First-principles data

In experiments on PtSe2 (Cd(OH)2 type, P-3m1), the linear thermal expansion coefficient is 20 10⁻⁶/K (powder, along c, 293 to 556 K, high-temperature X-ray diffraction). We ran PET-OMAD-S (machine-learned potential) on PtSe2 (platinum(IV) selenide) (No. 227) and found that its frequency of the lowest Γ-point optical mode (negative values denote imaginary frequencies) is 63.15 cm⁻¹, its linear CTE α_avg (300 K) is 6.828 ppm/K, its mean Gruneisen parameter ⟨γ⟩ (300 K) is 0.433, its molar heat capacity at constant pressure and 300 K is 70.92 J/(mol K) and its entropy at 298.15 K is 104.40 J/(mol K). When BaSrPd4In2 (P-6m2) is calculated with r2SCAN meta-GGA, the energy above the convex hull is 16 meV/atom, the cohesive energy Ec is 3.82 eV/atom, the density of states at the Fermi level is 0.49 per eV per atom, the γ_bare is 9.12 mJ/(mol K²) and the mass density is 7.33 g cm⁻³. When Ruddlesden–Popper Ba3Zr2O7 is calculated with harmonic phonons in HSE06 (as a correction to r2SCAN's), the vibrational contribution to the entropy at T = 298 K at the HSE06 level is 324 J/(mol K), the HSE06 harmonic constant-volume heat capacity CV at 298 K is 253 J/(mol K), the upper edge divided by lower edge of the lowest-frequency gap in the HSE06 phonon spectrum (set to 1 without a gap) is 1.09, the ω_max(Γ) (HSE06, no LO-TO splitting) is 667 cm⁻¹, the minimum phonon frequency ω_min from the HSE06 hybrid functional (negative if imaginary, otherwise 0) is 0 cm⁻¹ and the lowest HSE06 optical phonon frequency at Γ (negative if imaginary) is 66 cm⁻¹. When B3 Bi1 F12 (No. 176) is calculated with r2SCAN meta-GGA, the heat capacity at 50 K and constant volume is 78 J/(mol K), the heat capacity at 100 K and constant volume is 147 J/(mol K), the heat capacity at 200 K and constant volume is 227 J/(mol K), the heat capacity at 298 K and constant volume is 278 J/(mol K), the heat capacity at 600 K and constant volume is 352 J/(mol K) and the heat capacity at 1000 K and constant volume is 379 J/(mol K). When yttrium titanium germanide (YTi2Ge2) (No. 139) is calculated with PBEsol+DMFT, the electronic heat capacity coefficient is 14.365 mJ/(mol K²). We ran r2SCAN meta-GGA on the Sc-Zr-Ir compound ScZr2Ir3 (No. 164) and found that its energy above the convex hull is 84 meV/atom, its cohesive energy Ec is 7.07 eV/atom, its density of states at the Fermi level is 0.83 per eV per atom, its γ_bare is 11.70 mJ/(mol K²), its mass density is 12.7 g cm⁻³ and its heat of formation with spin-orbit effects included is -0.923 eV/atom. We ran PBEsol+DMFT on Sr2LaRuO6 (P4/mmm) (on the lattice of Sr2ScRuO6) and found that its electronic heat capacity coefficient is 32.62 mJ/(mol K²). When BaSrSi (Pnma) is calculated with r2SCAN meta-GGA, the entropy of lattice vibrations at 50 K is 25.2 J/(mol K), the entropy of lattice vibrations at 100 K is 58.8 J/(mol K), the entropy of lattice vibrations at 200 K is 104.1 J/(mol K), the entropy of lattice vibrations at 298 K is 132.6 J/(mol K), the entropy of lattice vibrations at 600 K is 183.9 J/(mol K) and the entropy of lattice vibrations at 1000 K is 222.0 J/(mol K). When magnesium gallium telluride (MgGa2Te4) (No. 121) is calculated with r2SCAN+rVV10, the entropy of lattice vibrations at 50 K is 50.4 J/(mol K), the entropy of lattice vibrations at 100 K is 119.0 J/(mol K), the entropy of lattice vibrations at 200 K is 218.4 J/(mol K), the entropy of lattice vibrations at 298 K is 283.5 J/(mol K), the entropy of lattice vibrations at 600 K is 402.5 J/(mol K) and the entropy of lattice vibrations at 1000 K is 491.4 J/(mol K). We ran PBEsol+DMFT on iron nickel telluride (FeNi2Te4) (No. 12) and found that its electronic heat capacity coefficient is 19.936 mJ/(mol K²). We ran r2SCAN meta-GGA on Mg6In5 (Cmmm) and found that its energy above the convex hull is 54 meV/atom, its cohesive energy Ec is 2.10 eV/atom, its density of states at the Fermi level is 0.39 per eV per atom, its γ_bare is 10.2 mJ/(mol K²) and its mass density is 4.55 g cm⁻³. We ran r2SCAN+rVV10 on S50Ge27Te23 glass (remark: a learned potential made the glass) and found that its vibrational contribution to the entropy at 300 K is 4.29 k_B per atom and its zero-point energy is 36.5 meV/atom. We ran r2SCAN meta-GGA on CaNb4O11 (P6322) and found that its entropy of lattice vibrations at 50 K is 19 J/(mol K), its entropy of lattice vibrations at 100 K is 72 J/(mol K), its entropy of lattice vibrations at 200 K is 197 J/(mol K), its entropy of lattice vibrations at 298 K is 306 J/(mol K), its entropy of lattice vibrations at 600 K is 542 J/(mol K) and its entropy of lattice vibrations at 1000 K is 736 J/(mol K). When the V-W-Cr compound V4W5Cr (No. 123) is calculated with r2SCAN meta-GGA, the energy above the convex hull is 35 meV/atom, the cohesive energy Ec is 6.25 eV/atom, the density of states at the Fermi level is 0.58 per eV per atom, the γ_bare is 13.7 mJ/(mol K²), the mass density is 13.69 g cm⁻³ and the heat of formation with spin-orbit effects included is -0.037 eV/atom. When Ga3As2Sb (P3m1) is calculated with r2SCAN meta-GGA, the frequency of the lowest Γ-point optical mode (negative values denote imaginary frequencies) is 44.02 cm⁻¹, the linear CTE α_avg (300 K) is 6.522 ppm/K, the basal-plane linear expansion coefficient α⊥ at 300 K is 6.667 ppm/K, the linear thermal expansion coefficient parallel to the c axis at 300 K is 6.232 ppm/K, the mean Gruneisen parameter ⟨γ⟩ (300 K) is 0.794 and the molar heat capacity at constant pressure and 300 K is 141.24 J/(mol K). When the Sr-Mg-Pd compound Sr3Mg4Pd4 (No. 71) is calculated with r2SCAN meta-GGA, the energy above the convex hull is 38 meV/atom, the cohesive energy Ec is 3.13 eV/atom, the density of states at the Fermi level is 0.40 per eV per atom, the γ_bare is 10.4 mJ/(mol K²) and the mass density is 5.04 g cm⁻³. When titanium antimonide (Ti8Sb) (No. 139) is calculated with r2SCAN+DMFT at 600 K with a fixed double counting, the magnetic-ion share of the DMFT DOS at the gap edge where that share is smaller (0 if gapless or if a wide band sets the gap) is 0.00 % and the electronic heat capacity coefficient by DMFT is 26.82 mJ/(mol K²). We ran r2SCAN meta-GGA on Mg2 O5 Te1 (No. 15) and found that its entropy of lattice vibrations at 50 K is 4.0 J/(mol K), its entropy of lattice vibrations at 100 K is 22.4 J/(mol K), its entropy of lattice vibrations at 200 K is 73.6 J/(mol K), its entropy of lattice vibrations at 298 K is 124.0 J/(mol K), its entropy of lattice vibrations at 600 K is 239.2 J/(mol K) and its entropy of lattice vibrations at 1000 K is 335.2 J/(mol K). We ran r2SCAN meta-GGA on the Sc-Hf-Zn-Ga compound ScHfZnGa (No. 99) and found that its energy above the convex hull is 82 meV/atom, its cohesive energy Ec is 4.11 eV/atom, its density of states at the Fermi level is 0.25 per eV per atom, its γ_bare is 2.36 mJ/(mol K²), its mass density is 8.24 g cm⁻³ and its heat of formation with spin-orbit effects included is -0.431 eV/atom. We ran r2SCAN meta-GGA on Ca2 N1 P1 Zn1 (No. 11) and found that its heat capacity at 50 K and constant volume is 20.5 J/(mol K), its heat capacity at 100 K and constant volume is 58.5 J/(mol K), its heat capacity at 200 K and constant volume is 96.0 J/(mol K), its heat capacity at 298 K and constant volume is 109.5 J/(mol K), its heat capacity at 600 K and constant volume is 120.5 J/(mol K) and its heat capacity at 1000 K and constant volume is 123.0 J/(mol K). We ran r2SCAN meta-GGA on calcium copper silicide (CaCu2Si) (No. 194) and found that its energy above the convex hull is 0.0 meV/atom, its cohesive energy Ec is 3.98 eV/atom, its density of states at the Fermi level is 0.30 per eV per atom, its γ_bare is 2.88 mJ/(mol K²) and its mass density is 4.57 g cm⁻³. When U2Co2Al (P4/mbm) is measured, the density is 11.85 g/cm³ (U3Si2 type, X-ray density). We ran r2SCAN meta-GGA on the U-Co-Al compound U2Co2Al (No. 127) and found that its energy above the convex hull is 118 meV/atom, its cohesive energy Ec is 4.94 eV/atom, its density of states at the Fermi level is 0.82 per eV per atom, its γ_bare is 9.70 mJ/(mol K²), its mass density is 12 g cm⁻³ and its heat of formation with spin-orbit effects included is -0.219 eV/atom. When neptunium molybdenum oxide (NpMo2O6) (No. 136) is calculated with r2SCAN+U, the energy above the convex hull is 106 meV/atom, the density of states at the Fermi level is 0.19 per eV per atom, the γ_bare is 4.05 mJ/(mol K²), the mass density is 7.59 g cm⁻³ and the N(EF) with SOC is 0.20 per eV per atom. When B4 Fe2 Ir2 Rh1 Y2 (No. 69) is calculated with r2SCAN meta-GGA, the energy above the convex hull is 65 meV/atom, the cohesive energy Ec is 6.25 eV/atom, the density of states at the Fermi level is 0.38 per eV per atom, the γ_bare is 9.8 mJ/(mol K²), the mass density is 9.23 g cm⁻³ and the heat of formation with spin-orbit effects included is -0.603 eV/atom. We ran r2SCAN meta-GGA on the La-Pt-Ga compound La3Pt3Ga (No. 12) and found that its energy above the convex hull is 50 meV/atom, its cohesive energy Ec is 5.68 eV/atom, its density of states at the Fermi level is 0.68 per eV per atom, its γ_bare is 11.20 mJ/(mol K²), its mass density is 10.55 g cm⁻³ and its heat of formation with spin-orbit effects included is -1.133 eV/atom. When amorphous In54Zn34Si6Sn6 oxide is calculated with r2SCAN+rVV10 (remark: a learned potential made the glass), the vibrational contribution to the entropy at 300 K is 2.67 k_B per atom and the zero-point energy is 62.8 meV/atom. When the Mg-Pt-Cu compound Mg3Pt12Cu (No. 123) is calculated with r2SCAN meta-GGA, the energy above the convex hull is 0.0 meV/atom, the cohesive energy Ec is 5.33 eV/atom, the density of states at the Fermi level is 0.84 per eV per atom, the γ_bare is 31.5 mJ/(mol K²), the mass density is 17.16 g cm⁻³ and the heat of formation with spin-orbit effects included is -0.480 eV/atom. We ran r2SCAN+rVV10 on CaAuBi (R3m) and found that its energy above the convex hull is 82 meV/atom, its cohesive energy Ec is 3.57 eV/atom, its density of states at the Fermi level is 0.21 per eV per atom, its γ_bare is 1.50 mJ/(mol K²), its mass density is 9.13 g cm⁻³ and its heat of formation with spin-orbit effects included is -0.696 eV/atom. When Pr3Sb5O12 (I-43m) is calculated with r2SCAN meta-GGA, the heat capacity at 50 K and constant volume is 94 J/(mol K), the heat capacity at 100 K and constant volume is 208 J/(mol K), the heat capacity at 200 K and constant volume is 342 J/(mol K), the heat capacity at 298 K and constant volume is 408 J/(mol K), the heat capacity at 600 K and constant volume is 472 J/(mol K) and the heat capacity at 1000 K and constant volume is 488 J/(mol K). We ran r2SCAN meta-GGA on LiInSiO4 olivine and found that its entropy of lattice vibrations at 50 K is 4.9 J/(mol K), its entropy of lattice vibrations at 100 K is 24.5 J/(mol K), its entropy of lattice vibrations at 200 K is 72.8 J/(mol K), its entropy of lattice vibrations at 298 K is 116.2 J/(mol K), its entropy of lattice vibrations at 600 K is 214.9 J/(mol K) and its entropy of lattice vibrations at 1000 K is 297.5 J/(mol K). When yttrium rhodium silicide (YRhSi3) (No. 107) is calculated with r2SCAN meta-GGA, the energy above the convex hull is 14 meV/atom, the cohesive energy Ec is 5.52 eV/atom, the density of states at the Fermi level is 0.29 per eV per atom, the γ_bare is 3.40 mJ/(mol K²) and the mass density is 5.44 g cm⁻³. Experimentally, SiC (F-43m) has a standard entropy of 17 J/(mol K) (298.15 K, evaluated compilation) and a heat capacity of 26.6 J/(mol K) (3C, polycrystal, 298 K, CVD, commercial PureSiC grade). We ran harmonic phonons in HSE06 (as a correction to r2SCAN's) on zincblende carborundum (SiC) and found that its upper edge divided by lower edge of the lowest-frequency gap in the HSE06 phonon spectrum (set to 1 without a gap) is 1.17, its zero-point vibrational energy calculated with HSE06 is 113.3 meV/atom, its vibrational contribution to the entropy at T = 298 K at the HSE06 level is 16.0 J/(mol K) and its HSE06 harmonic constant-volume heat capacity CV at 298 K is 26.2 J/(mol K).